Calculated properties

RbScO2 (space group P6_3/mmc, No. 194) by HSE → theoretical E_gap 5.09 eV
KLiIn (space group I-42m) by HSE → theoretical E_gap 0.44 eV
Ba2Mg2WSb2O12 (space group C2/m, No. 12) by HSE → theoretical E_gap 4.28 eV
NiS (space group P4_2/mmc, No. 131) by revPBE → theoretical E_gap 0.00 eV [expt.: NiS (hexagonal NiAs-type, low-temperature phase, P63/mmc): band gap 0.15 eV (single crystal, optical reflectivity)]
α-Li2O by DD-r²SCANH → theoretical E_gap 8.83 eV [expt.: band gap 8.0 eV]
LiSbSi2O6 (space group C2/c) by r²SCAN → theoretical E_gap 4.26 eV
BiAsSe2Te (space group R3m, No. 160), in the unit cell of BiSbSe2Te by LDA → theoretical E_gap 0.22 eV
RbLiI2 (space group Pna21) by DD-r²SCANH with spin-orbit coupling → theoretical E_gap 5.99 eV
GaSe, two-dimensional crystal, double layer, 180° relative rotation, Se facing a hollow of the other layer by HSE06@PBE → theoretical E_gap 2.16 eV
B1 PbTe, external pressure of 2 GPa by HSE → theoretical E_gap 0.99 eV [expt.: PbTe (NaCl type, Fm-3m) at ambient pressure: band gap 0.29 eV (at L)]
VCoNi3 (space group Cm) by GGA-PBE → theoretical E_gap 0.00 eV
KAlBr4 (space group P2_12_12_1, No. 19) by r²SCAN → theoretical E_gap 5.05 eV